Calculated properties

| formula | space group | system | functional | volume per atom [Å³/atom] | measured |
|---|---|---|---|---|---|
| CoRuGaAl | F-43m | - | r²SCAN | 12.5 | - |
| KCu$_{3}$Cl$_{6}$ | C2/m | - | r²SCAN | 22.3 | - |
| Zr$_{3}$N$_{4}$ | Pnma | - | r²SCAN | 11.8 | Zr3N4 (I-43d): volume 10.94 Å³/atom (diffraction) |
| InSnSb2 | R-3m | - | r2SCAN+rVV10 | 28.1 | - |
| Li$_{2}$TlAsI$_{6}$ | R-3 | - | WC | 36.1 | - |
| Mg$_{2}$Sc$_{3}$AlO$_{8}$ | R-3m | - | GGA-PBEsol | 11.3 | - |
| Cu$_{2}$TiP$_{2}$ | P-3m1 | - | PET-OMAD-S (machine-learned potential) | 13.9 | - |
| MnInO$_{3}$ | P2$_{1}$/m | - | r2SCAN+U | 11.8 | - |
| Na$_{2}$Cd(PO$_{4}$)F | Pnma | - | r²SCAN | 12.5 | - |
| BSF | P2$_{1}$/m | - | rev-vdW-DF2 | 14.8 | - |
| CrB-type MoB | - | +2.4% equibiaxial strain in (100) | revTPSS | 10.6 | unstrained MoB (I41/amd): volume 10.23 Å³/atom (diffraction) |
| Re$_{3}$Ir | Pm-3m | +2% equibiaxial strain in (001) | PET-OMat-S (machine-learned potential) | 15.1 | - |
| Ni3N | P6322 | +2% biaxial strain in the (10-10) plane | HSE | 9.8 | - |
| Cu$_{2}$HgGeSSe$_{3}$ | Cm | - | GGA-PBEsol | 22.0 | - |
| BaCaSn | Pnma | - | r²SCAN | 38.1 | - |
| C24H12Cl4N4O2S8 | P-1 | - | r2SCAN+D3(BJ) | 12.7 | volume 13.26 Å³/atom (293 K, diffraction) |
| Mg$_{2}$Ni$_{10}$As$_{3}$P | C2 | -1.5% equibiaxial strain in (010) | CHGNet 0.3.0 (machine-learned potential) | 13.0 | - |
| Sc$_{5}$GaN$_{6}$ | C2/m | - | r²SCAN | 11.2 | - |
| NiNb2O6 | Pbcn | - | GGA-PBE | 11.4 | volume 11.09 Å³/atom (diffraction) |
| SnGeSTe | Pm | - | rVV10 | 28.1 | - |
| Na2Al2S3Te | C2 | - | GGA-PBEsol | 24.6 | - |
| CaMn$_{2}$O$_{5}$ | Pmmn | uniaxial [001] strain of +2% | SevenNet-0 (machine-learned potential) | 11.0 | - |
| In4HgSeTe2 | P2/m | at 1 GPa | PET-MAD-S 1.6 (machine-learned potential) | 27.5 | - |
| LaAs2 | P21/m | - | AM05 | 23.8 | LaAs2 (Cc): volume 24.90 Å³/atom (295 K, diffraction) |
| SrAg$_{2}$GeS$_{4}$ | I222 | - | r²SCAN | 22.6 | - |
| Ba$_{2}$AuO$_{2}$I | R-3m | - | r²SCAN | 28.8 | - |
| BiTa7O19 | P-6c2 | - | r²SCAN | 12.5 | volume 12.43 Å³/atom (diffraction) |
| CuSi | Immm | - | AM05 | 13.7 | - |
| Ba3SrN4Br2 | P1 | - | PET-OMat-S (machine-learned potential) | 24.9 | - |
| melilite-type Na$_{2}$ZnV$_{2}$O$_{7}$ | - | - | r²SCAN | 14.3 | - |
| Mg5Zn4 | C2/m | - | r²SCAN | 19.1 | - |
| Tc$_{3}$N | P6$_{3}$/mmc | - | r²SCAN | 11.9 | - |